Crystal  Symmetry  Case  lab value  Method  Remark  Result
Ba₃P₃O₁₀Cl  Pca2₁  -  volume 16.64 Å³/atom (293 K, diffraction)  r2SCAN  -  volume 16.9 Å³ per atom
PtBi₂/InGaAs₂(001) Schottky junction  -  -  -  r2SCAN with HSE06 band edges  this method failed its lab check  electron barrier 0.15 eV; hole barrier 0.37 eV
C₁₂H₁₁Cl₂MnN₅O  Cc  -  -  r2SCAN+rVV10  -  calculated least direct gap 1.31 eV
LaPdP  P6₃/mmc  n-type conduction  -  r2SCAN+SOC  The undoped crystal's own electrons and holes change the coefficient by 10 μV/K or more up to 10²¹ per cm³ at 300 K, up to 10²¹ at 600 K and up to 10²¹ at 900 K, and the second set's often at heavier doping and lower temperature too. Those values hang on the overlap, and on giving electrons and holes the same relaxation time. r2SCAN can close a real gap. HSE06 gives these bands no gap  Seebeck coefficient at 900 K (doping 1e+19 per cm³) -7 μV/K; Seebeck coefficient at 900 K (doping 1e+21 per cm³) -28 μV/K
wurtzstannite Cu₂HgGeS₄  -  V_S, 2a site, fractional coordinates 0, 0.34, 0.09, growth limit where the defect forms most readily  -  r2SCAN with HSE06 band edges  -  formation energy with Fermi level at valence band top (charge 0) 1.02 eV; formation energy with Fermi level at valence band top (charge -1) 2.03 eV; formation energy with Fermi level at valence band top (charge -2) 3.43 eV
W₂MoSe₂S₄  P6̄m2  N_S, 2h (1/3, 2/3, z) site with z = 0.41, growth conditions minimizing the defect formation energy  -  r2SCAN+rVV10 with HSE06 band edges  -  formation energy with Fermi level in mid gap 1.12 eV
TiBiSb  Ima2  -  -  r2SCAN  -  states at Fermi level with spin-orbit coupling 0.34 per eV per atom
amorphous Si56Mg44 oxide  -  -  -  r2SCAN with HSE06's shift  a learned potential made the glass  calculated Tauc gap 5.900 eV; refractive index at 633 nm 1.585
BaRhPdSn₂  I4̄m2  -  -  r2SCAN  -  states at Fermi level with spin-orbit coupling 0.63 per eV per atom
Ca2PdAuAl4  Amm2  -  -  r2SCAN  -  absorption of a small sphere in water (400 to 700 nm) 17 μm²/μm³; absorption of a small sphere in water (700 to 1350 nm) 7.2 μm²/μm³
Y₂FeIrO₇  Imma  -  -  r2SCAN+U  -  magnetisation 0.27 T; spin polarisation at Fermi level 100 %
Pr3WO6Cl3  P63/m  at 300 K  -  r2SCAN  -  lattice thermal conductivity within one 100 nm grain (a) 1.6 W/(m K); lattice thermal conductivity within one 100 nm grain (b) 1.6 W/(m K); lattice thermal conductivity within one 100 nm grain (c) 4.0 W/(m K)
MgZn5  P-62m  -  -  PBEsol  -  volume 15.2 Å³ per atom
8H-silicon carbide  -  Al_C, 2b site (1/3, 2/3, 0.22)  -  HSE06  further charges may be stable  zero phonon line (hole capture at charge -1) 1.87 eV; mean phonon energy (hole capture at charge -1) 92 meV
MgHgSn2P4  I-4  -  -  HSE06+SOC  -  undoped conductivity over relaxation time (a, 900 K) 0.0015 ×10¹⁸ per Ω m s; undoped conductivity over relaxation time (c, 900 K) 0.0013 ×10¹⁸ per Ω m s
La₃Ni₄Ga₄  I4̄3m  -  -  r2SCAN  -  states at the Fermi level 0.57 per eV per atom
ordered CaRhGe₀.₅Si₀.₅  P4mm  -  -  r2SCAN  -  resistivity times mean free path along worst axis 19.6 ×10⁻¹⁶ Ω m²
La3Au2Ga4  C2/m  -  -  r2SCAN  -  interband ε2 (3 eV) 13; interband ε2 (5 eV) 9.3
half-Heusler NbIrSn  -  -1.6% isotropic strain within the (001) plane  -  PBEsol  -  volume 19.2 Å³ per atom
AgCu2TaS4  I-42m  -  -  r2SCAN  -  energy above hull 48 meV/atom; cohesive energy 4.43 eV/atom; density 5.61 g/cm³; formation energy with spin-orbit coupling -0.623 eV/atom
ordered Hf₀.₂₅Ti₀.₇₅N  Pm3̄m  -  -  r2SCAN  -  rms displacement along one axis at 298 K (Hf) 0.046 Å; rms displacement along one axis at 298 K (Ti) 0.065 Å; rms displacement along one axis at 298 K (N) 0.059 Å
Ta2MoS6  Cm  -  -  r2SCAN+rVV10  -  states at Fermi level with spin-orbit coupling 0.46 per eV per atom
CoGaAlO₄  P4₁  at a temperature of 600 K  -  r2SCAN+U  -  median free path (heat carriers) 110 nm; median speed (heat carriers) 4.5 km/s; median lifetime (heat carriers) 17 ps
V6AuGa  Pm-3  -  -  r2SCAN  -  interband ε2 (3 eV) 19; interband ε2 (5 eV) 8.5